First-principles data

Task: estimate the harmonic phonons (r²SCAN, with PBEsol+U's Born charges) result for Ba$_{6}$SrCuSn$_{8}$O$_{24}$ (Amm2) (element: Cu).
Answer: first phonon band gap edge ratio from r2SCAN (upper/lower, 1 when there is no gap) 1.05, zero-point energy (ZPE) calculated with r2SCAN 56.0 meV per atom, harmonic vibrational entropy at 298 K from r2SCAN 928 J/(mol K), C$_{v}$ (r2SCAN, harmonic, T = 298 K) 816 J/(mol K), copper phonon band centre ω$_{av}$ (r2SCAN) 222 1/cm and Cu-sublattice mean force constant at the r2SCAN level 245 N/m

Q: What does r²SCAN, harmonic give for CdZn$_{3}$O$_{4}$ (P3m1)?
A: The first phonon band gap edge ratio from r2SCAN (upper/lower, 1 when there is no gap) is 1.43, the zero-point energy (ZPE) calculated with r2SCAN is 55.4 meV per atom and the harmonic vibrational entropy at 298 K from r2SCAN is 193.6 J/(mol K).

Task: estimate the r²SCAN+rVV10, harmonic result for Ti$_{2}$ZnN (P6$_{3}$/mmc).
Answer: first phonon band gap edge ratio from r2SCAN (upper/lower, 1 when there is no gap) 1.06, zero-point energy (ZPE) calculated with r2SCAN 57.7 meV per atom and harmonic vibrational entropy at 298 K from r2SCAN 89.6 J/(mol K)

Q: What does r²SCAN, harmonic give for Co3Mn10N13 (C2/m)?
A: The first phonon band gap edge ratio from r2SCAN (upper/lower, 1 when there is no gap) is 1, the zero-point energy (ZPE) calculated with r2SCAN is 59.9 meV per atom, the harmonic vibrational entropy at 298 K from r2SCAN is 481 J/(mol K) and the volumetric lattice heat capacity C$_{V}$/V at 298 K from r2SCAN harmonic phonons is 3.8 MJ/(m³·K).

Task: estimate the r²SCAN+rVV10, harmonic result for BiMgNi$_{2}$O$_{6}$ (R3).
Answer: first phonon band gap edge ratio from r2SCAN (upper/lower, 1 when there is no gap) 1.16, zero-point energy (ZPE) calculated with r2SCAN 65.0 meV per atom and harmonic vibrational entropy at 298 K from r2SCAN 180 J/(mol K)

Task: estimate the r²SCAN, harmonic result for Al$_{2}$S$_{3}$ (R$\bar{3}$c).
Answer: first phonon band gap edge ratio from r2SCAN (upper/lower, 1 when there is no gap) 1, zero-point energy (ZPE) calculated with r2SCAN 51.8 meV per atom and harmonic vibrational entropy at 298 K from r2SCAN 106.0 J/(mol K)
Experimentally, Al2S3 (P61) has a standard entropy of 116.9 J/(mol K) (298.15 K, evaluated compilation).

Q: What does r²SCAN, harmonic give for orthorhombic YCoO$_{3}$?
A: The first phonon band gap edge ratio from r2SCAN (upper/lower, 1 when there is no gap) is 1.04, the zero-point energy (ZPE) calculated with r2SCAN is 70.4 meV per atom and the harmonic vibrational entropy at 298 K from r2SCAN is 83.0 J/(mol K).

Task: estimate the r²SCAN, harmonic result for K$_{2}$Mg$_{3}$S$_{4}$ (P2/c).
Answer: first phonon band gap edge ratio from r2SCAN (upper/lower, 1 when there is no gap) 1, zero-point energy (ZPE) calculated with r2SCAN 38.1 meV per atom and harmonic vibrational entropy at 298 K from r2SCAN 283.5 J/(mol K)

Q: What does r²SCAN+rVV10, harmonic give for Ni$_{7}$SbAs$_{2}$ (P6$_{3}$cm) (element: Sb)?
A: The first phonon band gap edge ratio from r2SCAN (upper/lower, 1 when there is no gap) is 1.03, the zero-point energy (ZPE) calculated with r2SCAN is 31.5 meV per atom, the harmonic vibrational entropy at 298 K from r2SCAN is 339 J/(mol K), the antimony phonon band centre ω$_{av}$ (r2SCAN) is 156 1/cm, the Sb-sublattice mean force constant at the r2SCAN level is 227 N/m and the RMS displacement of Sb along one axis at 0 K (r2SCAN) is 0.0363 Å.

Task: estimate the r²SCAN+rVV10, harmonic result for Ba$_{3}$Sr$_{4}$O$_{7}$ (R$\bar{3}$m).
Answer: first phonon band gap edge ratio from r2SCAN (upper/lower, 1 when there is no gap) 1, zero-point energy (ZPE) calculated with r2SCAN 36.8 meV per atom and harmonic vibrational entropy at 298 K from r2SCAN 427 J/(mol K)

Q: What does r²SCAN+rVV10, harmonic give for Rb$_{2}$CuNbTe$_{4}$ (Fddd)?
A: The first phonon band gap edge ratio from r2SCAN (upper/lower, 1 when there is no gap) is 1.13, the zero-point energy (ZPE) calculated with r2SCAN is 19.6 meV per atom and the harmonic vibrational entropy at 298 K from r2SCAN is 383.2 J/(mol K).

Q: What does r²SCAN, harmonic give for Cr$_{2}$CoGa (Immm)?
A: The first phonon band gap edge ratio from r2SCAN (upper/lower, 1 when there is no gap) is 1, the zero-point energy (ZPE) calculated with r2SCAN is 38.8 meV per atom and the harmonic vibrational entropy at 298 K from r2SCAN is 107.6 J/(mol K).

Task: estimate the harmonic phonons (r²SCAN, with PBEsol's Born charges) result for GdScS$_{3}$ (Pnma).
Answer: first phonon band gap edge ratio from r2SCAN (upper/lower, 1 when there is no gap) 1, zero-point energy (ZPE) calculated with r2SCAN 37.5 meV per atom, harmonic vibrational entropy at 298 K from r2SCAN 151.0 J/(mol K) and C$_{v}$ (r2SCAN, harmonic, T = 298 K) 114.0 J/(mol K)

Task: estimate the r²SCAN+rVV10, harmonic result for α-GeSe (Pnma).
Answer: first phonon band gap edge ratio from r2SCAN (upper/lower, 1 when there is no gap) 1.31, zero-point energy (ZPE) calculated with r2SCAN 25.0 meV per atom and harmonic vibrational entropy at 298 K from r2SCAN 79.8 J/(mol K)
When it is measured, the standard entropy is 78.2 J/(mol K) (298 K).

Q: What does r²SCAN+rVV10, harmonic give for Mg$_{3}$Ga$_{2}$S$_{6}$ (R$\bar{3}$m)?
A: The first phonon band gap edge ratio from r2SCAN (upper/lower, 1 when there is no gap) is 1.04, the zero-point energy (ZPE) calculated with r2SCAN is 43.5 meV per atom and the harmonic vibrational entropy at 298 K from r2SCAN is 286 J/(mol K).

Task: estimate the r²SCAN, harmonic result for β-Al$_{2}$TiO$_{5}$ (Cmcm).
Answer: first phonon band gap edge ratio from r2SCAN (upper/lower, 1 when there is no gap) 1, zero-point energy (ZPE) calculated with r2SCAN 85.0 meV per atom and harmonic vibrational entropy at 298 K from r2SCAN 104.0 J/(mol K)
Experimentally, it has a standard entropy of 109.7 J/(mol K) (298 K).